Calculated properties

r²SCAN+rVV10 predicts that Zn(OH)2 (Pmn21) has an E_hull (compound itself excluded from the hull) of 36 meV atom⁻¹.
vdW-DF gives Al (Fm-3m) a N(E) within ~0.2 eV of EF of 0.421 states/eV per atom, a mean Fermi speed of 14.46 10⁵ m/s, an unscreened plasma energy averaged over polarisation directions of 12.49 eV and a (ρλ)_avg over directions of 5.079 10⁻¹⁶ Ω m². In the lab, it shows a plasma energy of 14.8 eV and a product of resistivity and mean free path of 7.6 10⁻¹⁶ Ω m² (single crystal, by Fuchs' model, residual resistivity against thickness).
PET-OMat-S+D3(BJ) (machine-learned potential) gives half-Heusler lithium zinc arsenide (F-43m) (-3% (001) biaxial strain) a strain-induced change in total energy of 12.45 meV atom⁻¹ and an average of the two in-plane principal stresses (tension taken as positive) of -4.170 GPa.
DFT (PBEsol) gives AlB2-type vanadium diboride (P6/mmm) a compression modulus of 299 GPa. As measured, it has a bulk modulus of 322 GPa.